Formula	Symmetry	Case	Theory	Remark	Result	expt.
KFeSb	P4/nmm, #129	-	r2SCAN+rVV10	-	magnetic moment per atom 0.00 μB/atom	-
BiSbSTe₂	R3m, #160	2D sheet, 2 layers	PBE+D3(BJ)	-	cleaving energy 0.53 J/m²	-
EuMoO₄Br	C2/m, #12	-	DFT (r2SCAN)	-	density 4.90 g/cm³; formation energy ΔEcp relative to the most competing phases -31 meV/atom; cohesive energy Ec 5.35 eV atom⁻¹	-
NaMnF₄	P2₁/c, #14	-	r2SCAN+U+rVV10	-	formation enthalpy -2.91 eV atom⁻¹	-
CsSnP	P4/nmm, #129	-	DFT (r2SCAN)	-	volume per atom 41.7 Å^3/atom	-
Sr₂B₂O₅	P-1, #2	-	DD-r2SCANH with spin-orbit coupling	-	DD-r2SCANH minimum direct gap minus fundamental gap 0.18 eV	-
CeYW₂N₆	Cm, #8	-	DFT (r2SCAN)	the magnetic order is undecided	largest local moment 0.68 μB; magnetization 0.00 T; Fermi-level spin polarization magnitude 0.0 %; energy by which FM order is favored over the best competing order -3 meV per magnetic atom	-
Ti₃ReB₆	Amm2, #38	-	DFT (r2SCAN)	-	magnetic moment per atom 0.00 μB/atom	-
BaAgAs	P-6m2, #187	-	DFT (r2SCAN)	-	computed band gap Eg 0.00 eV	-
K₄Ni₃Mn₅O₁₈	P1, #1	-	r2SCAN+U	-	density 3.78 g/cm³	-
AlBN2	P3m1	-2.25% uniaxial strain along [1-100]	HSE06@PBE	-	computed direct gap Eg,dir 6.537 eV	-
CsSrInSe₃	Cmcm, #63	-	DFT-PBE	-	volume per atom 37.5 Å^3/atom	-
Pb₂₉O₅₀	C2/m, #12	-	r2SCAN+rVV10	-	density 8.67 g/cm³; formation energy ΔEcp relative to the most competing phases 52 meV/atom; cohesive energy Ec 3.98 eV atom⁻¹; N(EF) 0.05 per eV per atom	-
ZnTe	F-43m, #216	-1.5% biaxial strain in the (110) plane, other dimensions held	PBEsol+D3(BJ)	-	computed band gap Eg 1.54 eV	unstrained ZnTe (F-43m): band gap 2.39 eV (2 K)
Mg₆Bi₃As	Cm, #8	-	DFT-PBEsol	-	density 5.434 g/cm³; average nearest-neighbor distance 2.814 Å; length of lattice vector a 16.29 Å; unit-cell parameter b 4.589 Å; lattice parameter c 7.852 Å; β (conventional cell) 118.0 °	-
Gd₂O₂(SeO₄)	I-42m, #121	-	DFT (r2SCAN)	-	formation enthalpy -2.44 eV atom⁻¹	-
elpasolite-type Rb₂NaAlF₆	-	-	DFT (r2SCAN)	-	density 3.93 g/cm³; formation energy ΔEcp relative to the most competing phases -46 meV/atom; cohesive energy Ec 4.60 eV atom⁻¹	-
Rb₅AuBi₂	C2/m, #12	-	r2SCAN+rVV10	-	magnetic moment per atom 0.00 μB/atom	-
CsBi2F7	C2/c	-	DFT (r2SCAN)	-	density 6.49 g/cm³; formation energy ΔEcp relative to the most competing phases 5 meV/atom; cohesive energy Ec 3.85 eV atom⁻¹	-
BaBiO₂Br	Cmcm, #63	-	hybrid DFT (HSE06)	-	volume per atom 23.5 Å^3/atom	-
YHg	Pm-3m, #221	-	DFT (r2SCAN)	-	electronic DOS in a window of about ±0.2 eV centered on the Fermi energy 0.791 states/eV per atom; ⟨vF⟩ 4.654 10⁵ m/s	-
Pt₂GeSi	Pmn2₁, #31	(100)-oriented surface, 5.5 Å film	DFT-PBEsol	-	γ_surf 1.53 J/m²	-
AlTi₃N₅	Cm, #8	-	hybrid DFT (HSE06)	-	computed band gap Eg 2.02 eV	-
FeCo2P6	P21/c	-	DFT (r2SCAN)	-	formation enthalpy -0.49 eV atom⁻¹	-
Cu3Au-type TiZn₃	-	-1% uniaxial strain along [110]	DFT-PBEsol	-	volume per atom 14.3 Å^3/atom	unstrained TiZn3 (Pm-3m): volume 15.20 Å³/atom (diffraction)
LiAl(CN₂)₂	C2/c, #15	-	DFT (r2SCAN)	-	volume per atom 9.9 Å^3/atom	-
Ge₂SbAlSe₅	P3m1, #156	2D sheet, 1 layer	rev-vdW-DF2	-	cleaving energy 0.35 J/m²	-
Li₂SnF₆	P-31m, #162	-	hybrid DFT (HSE06)	-	computed lowest direct bandgap 7.89 eV; density 4.19 g/cm³; formation energy ΔEcp relative to the most competing phases -40 meV/atom	-
BaNbO₂N	P3₁21, #152	-	DFT-PBE	-	volume per atom 14.3 Å^3/atom	-
nickeline (NiAs)	-	-	DFT (LDA)	without LO-TO splitting	top zone-centre optical mode 305 cm⁻¹	-
CsTaCl₆	F-43m, #216	-	rev-vdW-DF2	-	formation enthalpy -1.74 eV atom⁻¹	CsTaCl6 (phase not stated): formation enthalpy -1410 kJ/mol (single crystal, 298 K)
LuPd3B	Pm-3m	-	DFT (r2SCAN)	-	volume per atom 15.4 Å^3/atom	volume 13.68 Å³/atom (diffraction)